Calculated properties

Formula; Symmetry; System; lab value; Method; Remark; Result
F9LuMnZr; P3m1, no. 156; -; -; r2SCAN; -; "maximum local moment m_max 4.19 μB; spontaneous magnetization 0.27 T; energy of the lowest non-ferromagnetic order relative to the ferromagnetic state 0.0 meV per magnetic atom"
NaCa2Pd2; Immm; -; -; r2SCAN; -; "mass per unit volume 4.46 g/cc; energy above the lowest-energy combination of other phases 70 meV atom⁻¹; cohesive energy 3.15 eV/atom; Fermi-level density of states 0.34 per eV per atom"
Au2BaC4N4; I4/mmm, no. 139; -; -; r2SCAN; -; average volume per atom 20 Å³ per atom
ClInS; P2_1/m, no. 11; -; -; r²SCAN+rVV10; -; "effective hole mass mh* along the direction of largest mass 4.14 m_e; vertical energy spacing from the valence band edge to the next band below 0.37 eV; minimum interband spacing to the next-higher band over near-edge electron states 0.38 eV; minimum VB1–VB2 splitting over states near the VBM 0.31 eV; electron effective mass along the lightest in-plane direction 0.29 m_e; in-plane electron effective mass anisotropy ratio (max/min) 1.0"
BHf2Lu2S3; R-3m, no. 166; no spin; -; PBE; -; "mass per unit volume 9.54 g/cc; cohesive energy 6.03 eV/atom; Fermi-level density of states 0.33 per eV per atom"
rhombohedral Sb; R-3m, no. 166; -; shear modulus = 20 GPa (trigonal), Young's modulus = 80 GPa (293 K), C11 = 101 GPa (trigonal, single crystal, 298 K), C12 = 34.5 GPa (single crystal, 295 K), C13 = 26.13 GPa (single crystal, 298 K), C33 = 44.9 GPa (α-As type); PBEsol; -; "G_VRH 29.27 GPa; E_VRH 72.02 GPa; elastic constant C11 100.9 GPa; elastic constant C12 27.59 GPa; elastic constant C13 27.61 GPa; elastic constant C33 52.41 GPa"
CaN6; Ccce, no. 68; -; -; r2SCAN; -; "optical dielectric constant 2.89; wavenumber of the lowest optical phonon at the Γ point 70 1/cm; maximum zone-center phonon frequency with LO-TO splitting 2282 1/cm"
Al4AsSb3; R3m, no. 160; -; -; PET-MAD-S 1.6 (machine-learned potential); without LO-TO splitting; highest phonon wavenumber at q = 0 (without LO–TO splitting) 355 1/cm
NaLiZn2Sb2; P-4m2; -; -; HSE06, on the structure from r²SCAN+rVV10; -; ε∞ (HSE06) 13.55
Cs2Te; Pnma; -; -; r2SCAN; -; total magnetic moment per atom 0.0 Bohr magnetons per atom
AlIn3N4; P-43m, no. 215; -; -; PBEsol; -; enthalpy of formation -0.4 eV/atom
AlAsO3; Pnma, no. 62; -; -; r2SCAN; -; "optical dielectric constant 4.62; wavenumber of the lowest optical phonon at the Γ point 126 1/cm; maximum zone-center phonon frequency with LO-TO splitting 808 1/cm; mean polar phonon frequency 216 1/cm"
zinc-blende CoO; -; transition: Néel; -; r2SCAN; -; "energy of the spin-disordered state relative to the magnetically ordered state 32 meV per spin; fraction of the local moment magnitude retained in the spin-disordered state 101 %; P(spin-disordered) − P(spin-ordered) 0.8 GPa"
BaSrH3; P3m1; -; -; r2SCAN; -; enthalpy of formation -0.5 eV/atom
F6Na2RbSc; P6_3, no. 173; -; -; r2SCAN; -; total magnetic moment per atom 0.0 Bohr magnetons per atom
BFeTi; P-62m, no. 189; -; -; PBE; -; "mass per unit volume 6.20 g/cc; energy above the lowest-energy combination of other phases -18 meV atom⁻¹; cohesive energy 6.18 eV/atom; Fermi-level density of states 0.36 per eV per atom"
N2SiZn; R-3m, no. 166; -1.6% biaxial strain in the (0001) plane; -; LDA; -; hole effective mass (harmonic mean over directions) 0.655 m_e
F4LaTl; P4/mmm, no. 123; -; -; r2SCAN; -; enthalpy of formation -3.6 eV/atom
AsCsMn2Te; I4mm, no. 107; -; -; r²SCAN+rVV10; -; "mass per unit volume 5.16 g/cc; energy above the lowest-energy combination of other phases -15 meV atom⁻¹; cohesive energy 3.45 eV/atom"
KMo2O6; P4/m, no. 83; -; -; r²SCAN+U; the magnetic order is undecided; total magnetic moment per atom 0.0 Bohr magnetons per atom
vacancy-ordered double perovskite Cl6Cs2Ti; -; -; formation enthalpy = -1797 kJ/mol, or -2.069 eV/atom; HSEsol; -; enthalpy of formation -2.0 eV/atom
F6KPa; P-31c, no. 163; -; -; HSE06; -; calculated band gap 6.9 eV
zinc-blende AlP; F-43m, no. 216; -4.5% uniaxial strain along [110], other dimensions held; -; GFN1-xTB (tight binding); -; "strain energy 19.05 meV atom⁻¹; tension-positive uniaxial stress -6.612 GPa"
INa; P6_3/mmc, no. 194; temperature: 250; -; Boltzmann equation in PET-MAD, on a structure that the potential relaxed and DFT didn't; -; "average κL at 250 K (MLIP, BTE) 1.34 W/m·K; lattice contribution to the thermal conductivity at 250 K, maximum over all directions (Boltzmann transport, machine-learnt potential) 1.42 W/m·K; lattice thermal conductivity along the least conductive direction at 250 K (BTE, machine-learned potential) 1.30 W/m·K; highest-to-lowest directional ratio of lattice thermal conductivity κl at 250 K obtained by solving the BTE with a machine learning potential (MLP) 1.10; average isotopically pure lattice thermal conductivity at 250 K (BTE, machine-learning potential) 1.34 W/m·K; mode-averaged relative phonon linewidth ⟨Γ/ω⟩ (MLFF + BTE, 250 K) 6.8 %"
NbNiZr; Pnma, no. 62; -; -; r2SCAN; -; enthalpy of formation -0.2 eV/atom
SbSe3SnTl; P6_3, no. 173; -; -; HSE06; -; calculated band gap 0.8 eV
AsB2Sb; R3m, no. 160; +1.5% uniaxial strain along [0001]; -; r2SCAN; -; electron effective mass m* 0.30 m_e
wurtzite CSi; -; +2.4% uniaxial strain along [0001]; unstrained CSi (P63mc): volume = 10.34 Å³/atom (diffraction); Vashishta (force field); -; average volume per atom 10 Å³ per atom
Te2Zr; Fd-3m, no. 227; -; Te2Zr (P-3m1): formation enthalpy = -294.1 kJ/mol (powder, 298.15 K, fluorine combustion calorimetry); r2SCAN; -; enthalpy of formation -1.0 eV/atom
Ta5V16Zr3; P-43m, no. 215; no spin; -; r2SCAN; -; "rigidity modulus 12.2 GPa; Young's modulus of elasticity 35.7 GPa"
Co3Ni4Fe; P2/m; -; -; EAM (force field); -; bulk modulus 171 GPa
OTi6; P-31c, no. 163; -; -; PBE; -; "mass per unit volume 4.68 g/cc; energy above the lowest-energy combination of other phases -14 meV atom⁻¹; cohesive energy 5.79 eV/atom; Fermi-level density of states 0.60 per eV per atom"